DFT-r2SCAN predicts that CsSiI3 in R3m, No. 160 has a ΔEf of -0.81 eV atom⁻¹.

Measurements on PbF2 (Pnma) find a density of 8.24 g/cm³ (α, orthorhombic) and a cohesive energy of 244.2 kcal/mol (PbCl2 type). r²SCAN+rVV10 gives alpha-PbF2 a calculated density of 8.71 g/cm³, a formation energy with respect to competing phases of -205 meV atom⁻¹ and a crystal binding energy relative to isolated atoms of 4.19 eV atom⁻¹.

DFT-r2SCAN predicts that HgXe in Pm-3m, No. 221 has a clamped-ion permittivity ε∞ computed with the r2SCAN functional of 3.26.

DFT-PBE predicts that a 2D sheet of TiSn2SSe5 in Cm, No. 8 (N = 2 layers) (remark: doubtful) has a vacuum work function of 5.51 eV.

r²SCAN+rVV10 predicts that ZnBe2Se3 in Cmc21, No. 36 has a calculated density of 4.74 g/cm³, a formation energy with respect to competing phases of 11 meV atom⁻¹ and a crystal binding energy relative to isolated atoms of 3.82 eV atom⁻¹.

DFT-PBEsol predicts that Cd2TeSe in P-4m2, No. 115 has an isotropic aggregate VS of 1.593 km s⁻¹ and a Debye temperature from elastic constants of 169.7 K.

DFT-r2SCAN predicts that Ti4MoSb in P4/mmm, No. 123 has a mean atomic volume of 17.2 Å³/atom.

WC predicts that NiOsAl2 in P4/mmm has a theoretical E_gap of 0.00 eV.

r²SCAN+rVV10 gives FePS4 in P-42m, No. 111 a ΔEf of -0.28 eV atom⁻¹.

DFT-r2SCAN predicts that cubic Laves phase YAl2 has a resistivity ρ at 300 K of 28.8 μΩ·cm.

DFT-r2SCAN predicts that NbTa2VC4 in P4/mmm, No. 123 has a calculated density of 10.73 g/cm³, a mean NN distance of 2.204 Å, an a-axis length of 4.407 Å, a lattice constant c of 4.411 Å and a mean bond length between the Nb site and its 6 nearest neighbours of 2.204 Å.

DFT-r2SCAN gives Y3Ir8B6 in Fmmm, No. 69 a ΔEf of -0.81 eV atom⁻¹.

In the lab, LaP (Fm-3m) shows a volume of 27.18 Å³/atom (diffraction). DFT-r2SCAN gives rock-salt LaP in Fm-3m, No. 225 a mean atomic volume of 28.0 Å³/atom.

DFT-PBE gives SmOI in P4/nmm, No. 129 (remark: 4f moments left out) a total magnetic moment per atom of 0.00 μB per atom.

a learned potential, harmonic, on a structure that the potential relaxed and DFT didn't gives BaCdTl3 in I4mm (element: Ba) a minimum optical mode frequency at Γ from a machine-learning force field (MLFF, imaginary modes negative) of 23 cm^-1, a ML-potential frequency of the top Gamma-point phonon excluding the LO shift of 141 cm^-1, a minimum phonon frequency over cell-doubling q-points with a machine-learned interatomic potential (negative values denote imaginary frequencies) of 20 cm^-1, a most negative phonon frequency (MLIP, 0 if no imaginary modes) of 0 cm^-1, an upper limit of the phonon spectrum predicted by an ML potential of 149 cm^-1 and an average vibrational frequency calculated with a machine-learned force field of 70 cm^-1.

HSE06@PBE gives LiInBr2I2 in P2/m, No. 10 ((100)-plane biaxial strain: +2%, cell clamped out of plane) a theoretical direct gap Eg,dir of 2.641 eV.